{"formula": "Fe3Pd4Al8", "sg": "#221", "case": "double counting: fixed, bands: pbesol, kelvin: 600", "xc": "PBEsol+DMFT at 600 K with a fixed double counting", "magnetic-ion PDOS normalized to the total DOS at the poorer DMFT gap edge (0 when the gap is absent or determined by a wide band) [%]": 0.00}
{"formula": "La2RhN3", "sg": "#71", "xc": "DFT-r2SCAN", "stiffness coefficient c44 [GPa]": 83.0, "stiffness coefficient c55 [GPa]": 76.2, "stiffness coefficient c66 [GPa]": 63.3}
{"formula": "D019 MoIr3", "xc": "PBEsol + spin-orbit coupling", "relative increase in electrical resistivity with temperature at 300 K [% per K]": 0.37, "electrical resistivity at 77 K [μΩ cm]": 2.2, "8 nm wire resistivity at 300 K along the best of three axes [μΩ cm]": 23, "current-weighted carrier mean free path ℓ (300 K) [nm]": 6.7, "transport relaxation time τtr (Drude model, 300 K) [fs]": 12, "electron thermal conductivity ke at 300 K (WF law) [W m⁻¹ K⁻¹]": 45}
{"formula": "CuSbS2 (copper antimony disulfide)", "sg": "#15", "xc": "DFT-HSE06", "calculated electronic band gap [eV]": 1.91, "expt.": "CuSbS2 (phase not stated): band gap = 1.55 eV (300 K, indirect, optical absorption)"}
{"formula": "Ba6MgIn2", "sg": "#12", "xc": "DFT-r2SCAN", "(ρλ)_max (worst transport axis) [×10⁻¹⁶ Ω m²]": 123, "spin polarization of the current [%]": 75}
{"formula": "Ag2In2GeS6", "sg": "#9", "xc": "DFT-r2SCAN", "square root of the per-axis mean-square displacement (MSD) of Ag at 0 K [Å]": 0.057, "square root of the per-axis mean-square displacement (MSD) of In at 0 K [Å]": 0.044, "square root of the per-axis mean-square displacement (MSD) of Ge at 0 K [Å]": 0.042, "square root of the per-axis mean-square displacement (MSD) of S at 0 K [Å]": 0.056}
{"formula": "La5GeSi2", "sg": "#140", "xc": "DFT-r2SCAN", "remark": "metallic, and in good metals electrons carry most of the heat", "B/G": 1.88, "vl [km/s]": 3.90, "shear wave velocity [km/s]": 2.17, "average speed of sound [km/s]": 2.42, "characteristic Debye temperature Θ [K]": 236, "minimum phonon thermal conductivity [W m⁻¹ K⁻¹]": 0.49}
{"formula": "Fr2YAgF6", "sg": "Fm-3m", "xc": "DFT-r2SCAN", "energy above the convex hull [meV per atom]": 0.0, "theoretical density [g/cc]": 6.26, "formation energy per atom including spin-orbit coupling [eV per atom]": -3.186}
{"formula": "NaSr3BiO6", "sg": "#167", "xc": "DFT-r2SCAN", "cell volume per atom [Å3/atom]": 15.3}
{"formula": "BiNbO4 (bismuth niobate)", "sg": "#36", "case": "ε = +2% along [010], all other strain components zero", "xc": "DFT-HSE06", "calculated direct band gap [eV]": 3.925, "expt.": "unstrained BiNbO4 (P-1): band gap = 3.36 eV (powder, diffuse reflectance)"}
{"formula": "SiO2 (silica)", "sg": "#14", "case": "-1.6% (001) biaxial strain", "xc": "HSE06+BSE", "Eb (lowest direct exciton) [eV]": 1.252, "n_BSE(589 nm)": 1.555, "expt.": "unstrained SiO2 (quartz, P3121): refractive index = 1.553 (at 589.3 nm, 293 K); unstrained SiO2 (α-quartz, P3121): exciton binding energy = 0.6 eV (single crystal, approximate, absorption edge minus first exciton peak)"}
{"formula": "La2Co3RuAs4", "sg": "#115", "xc": "DFT-r2SCAN", "stiffness coefficient c11 [GPa]": 228, "stiffness coefficient c12 [GPa]": 74.5, "stiffness coefficient c13 [GPa]": 92.9, "stiffness coefficient c33 [GPa]": 219, "stiffness coefficient c44 [GPa]": 85.7, "stiffness coefficient c66 [GPa]": 59.3}
{"formula": "HfZr2As3", "sg": "#71", "xc": "DFT-r2SCAN", "stiffness coefficient c44 [GPa]": 40.8, "stiffness coefficient c55 [GPa]": 137, "stiffness coefficient c66 [GPa]": 40.5}
{"formula": "Na3La2NpTe6", "sg": "#12", "xc": "r²SCAN+rVV10", "energy above the convex hull [meV per atom]": 0.0, "cohesive energy of the solid [eV per atom]": 4.19, "theoretical density [g/cc]": 5.55, "formation energy per atom including spin-orbit coupling [eV per atom]": -1.505}
{"formula": "SrRhSi2", "sg": "#11", "xc": "DFT-r2SCAN", "ħω_p [eV]": 3.14, "Fermi velocity vF (rms) [×10⁵ m/s]": 4.58, "resistivity–mean free path product (ρλ) [×10⁻¹⁶ Ω m²]": 25.5, "minimum plasma frequency [eV]": 1.93, "Drude plasma energy (maximum over directions) [eV]": 3.96, "ρλ product along the best axis [×10⁻¹⁶ Ω m²]": 16.9}
{"formula": "CaYIn", "sg": "#194", "xc": "DFT-r2SCAN", "average QTAIM charge of Ca [e]": 1.23, "average QTAIM charge of Y [e]": 1.34, "average QTAIM charge of In [e]": -2.56}
{"formula": "Mg5NiO6", "sg": "#12", "case": "evaluated at temperature T = 300 K", "xc": "r²SCAN+U", "lattice thermal conductivity [W m⁻¹ K⁻¹]": 27, "lattice thermal conductivity κl in the absence of isotopic disorder [W m⁻¹ K⁻¹]": 28, "lattice thermal conductivity including grain-boundary scattering (100 nm grains) [W m⁻¹ K⁻¹]": 14, "phononic thermal diffusivity [mm²/s]": 8.0, "isochoric heat capacity Cv [MJ/(m³ K)]": 3.34, "anharmonic phonon linewidth as a percentage of phonon frequency (weighted by heat capacity)": 0.82}
{"formula": "Y5Cu4Zn", "sg": "#123", "xc": "DFT-r2SCAN", "average QTAIM charge of Y [e]": 1.50, "average QTAIM charge of Cu [e]": -1.52, "average QTAIM charge of Zn [e]": -1.41}
{"formula": "BaAu2BiSb", "sg": "#11", "xc": "DFT-r2SCAN", "cell volume per atom [Å3/atom]": 27.7}
{"formula": "SrMnF6", "sg": "R-3", "case": "(0001) surface, ending in half a plane of Sr over 3 F", "xc": "r²SCAN+U", "local magnetic moment of the topmost Mn atoms [μB]": 2.41}
{"formula": "Ba3La4O9", "sg": "R3", "case": "holes", "xc": "r²SCAN + spin-orbit coupling", "peak τ-scaled power factor σS²/τ at 300 K [×10¹⁰ W/(m K² s)]": 9.4, "peak τ-scaled power factor σS²/τ at 600 K [×10¹⁰ W/(m K² s)]": 12}
{"formula": "Si5C3", "sg": "R3m", "case": "+2% uniaxial strain along [0001], other dimensions held", "xc": "MACE-MPA-0 (machine-learned potential)", "lowest optical phonon frequency at Γ (imaginary shown as negative) [cm-1]": 93.36}
{"formula": "K2BeGeCl6", "sg": "R3", "xc": "DFT-PBEsol", "lowest optical phonon frequency at Γ (imaginary shown as negative) [cm-1]": 36.57, "direction-averaged optical dielectric constant": 2.609, "long-wavelength refractive index n∞ averaged over polarisation directions": 1.615, "birefringence (ne − no)": -0.072}
{"formula": "La2Co3Si5", "sg": "Ibam", "xc": "DFT-r2SCAN", "largest sphere-integrated spin magnetic moment [μB]": 0.95}